First-principles data

Task: estimate the LAK result for LiMgP in P-43m, cubic.
Answer: atomic volume 18.2 Å³/atom

Task: estimate the PBE+D3 result for ordered In0.5Ga0.5N in R3m, rhombohedral (ε_[0001] = -0.5%, uniaxial).
Answer: atomic volume 13.8 Å³/atom

Q: What does LDA give for NiCuRu in P3m1, trigonal?
A: The atomic volume is 11.6 Å³/atom.

Task: estimate the r2SCAN+U result for Fe(OH)2F in Cc, monoclinic.
Answer: atomic volume 8.4 Å³/atom

Q: What does PBEsol give for BaLi in Pm-3m, cubic?
A: The atomic volume is 40.9 Å³/atom.

Q: What does r2SCAN give for NbCoGe in Pnma, orthorhombic?
A: The atomic volume is 13.9 Å³/atom.

Task: estimate the PBEsol result for Sr2Rh2Sn in Immm, orthorhombic.
Answer: atomic volume 23.8 Å³/atom

Task: estimate the r2SCAN result for LiNCO in R3m, rhombohedral.
Answer: atomic volume 10.6 Å³/atom

Task: estimate the r2SCAN result for CsZn2AsTe in I4mm, tetragonal.
Answer: atomic volume 28.7 Å³/atom

Q: What does r2SCAN give for PrHoAl4 in P6/mmm?
A: The atomic volume is 21.9 Å³/atom.

Q: What does r2SCAN give for HgPt4S5 in I-4m2, tetragonal?
A: The atomic volume is 19.9 Å³/atom.

Q: What does r2SCAN give for La2Cu2Al in P4/mbm, tetragonal?
A: The atomic volume is 23.2 Å³/atom.

Task: estimate the LDA result for GaAlO3 in R3m, rhombohedral (remark: doubtful: it relaxed to a cell whose proportions differ from the given one's by over 8%).
Answer: atomic volume 9.6 Å³/atom

Q: What does PBEsol give for ordered Cd0.5Hg0.5Se0.5Te0.5 in Pmm2, orthorhombic?
A: The atomic volume is 31.5 Å³/atom.

Task: estimate the PET-OMAD-S (machine-learned potential) result for Mo3Ag in P4/mmm.
Answer: atomic volume 15.6 Å³/atom

Q: What does PBEsol give for Cr3Si in Pm-3n, cubic?
A: The atomic volume is 11.1 Å³/atom.
In experiments on Cr3Si (Pm-3n), the volume is 11.81 Å³/atom (diffraction).

Task: estimate the r2SCAN+rVV10 result for SiH2I2 in Fmm2.
Answer: atomic volume 26.2 Å³/atom

Task: estimate the PBE+D3(BJ) result for NaAgCl2 in P4/mmm, tetragonal.
Answer: atomic volume 21.5 Å³/atom

Q: What does r2SCAN+U give for CaMoF6 in P21/c?
A: The atomic volume is 17.5 Å³/atom.

Task: estimate the r2SCAN result for Ti2WSi6 in C222, orthorhombic.
Answer: atomic volume 13.7 Å³/atom

Task: estimate the LDA result for alpha-GeSe in Pnma, orthorhombic.
Answer: atomic volume 21.6 Å³/atom
In the lab, GeSe (Pnma) shows a volume of 22.91 Å³/atom (diffraction).

Q: What does r2SCAN give for ordered K0.5Na0.5OCN in R3m, rhombohedral?
A: The atomic volume is 16.6 Å³/atom.

Q: What does r2SCAN+rVV10 give for KBaGaTe5 in I4/mcm?
A: The atomic volume is 32.4 Å³/atom.

Q: What does PBEsol give for ordered Mg0.5Zn0.5O in P3m1, trigonal?
A: The atomic volume is 11.9 Å³/atom.

Task: estimate the MEAM (force field) result for rock-salt TiN (ε_[001] = +2.4%, uniaxial).
Answer: atomic volume 9.7 Å³/atom
In the lab, unstrained TiN (Fm-3m) shows a volume of 9.51 Å³/atom (diffraction).

Q: What does r2SCAN give for KO3Br in R3m, rhombohedral (under biaxial strain of +3.6% in the (0001) plane)?
A: The atomic volume is 17.2 Å³/atom.
In experiments on unstrained KO3Br (R3m), the volume is 16.95 Å³/atom (diffraction).

Task: estimate the r2SCAN result for CsLiAs2O6 in P1.
Answer: atomic volume 17.6 Å³/atom

Task: estimate the r2SCAN result for beta-AgGaO2.
Answer: atomic volume 13.6 Å³/atom
As measured, it has a volume of 13.59 Å³/atom (293 K, diffraction).

Task: estimate the PBEsol result for Mg4PbSi in P4/mmm, tetragonal.
Answer: atomic volume 23.6 Å³/atom

Task: estimate the PET-OMAD-S (machine-learned potential) result for ordered BeTe0.25S0.75 in P-43m, cubic.
Answer: atomic volume 16.0 Å³/atom

Q: What does r2SCAN+rVV10 give for PdUO4 in I4/mmm, tetragonal?
A: The atomic volume is 13.1 Å³/atom.

Q: What does r2SCAN+rVV10 give for Al8C3N4 in R-3m, rhombohedral?
A: The atomic volume is 11.0 Å³/atom.
Experimentally, Al8C3N4 (R-3m) has a volume of 10.93 Å³/atom (diffraction).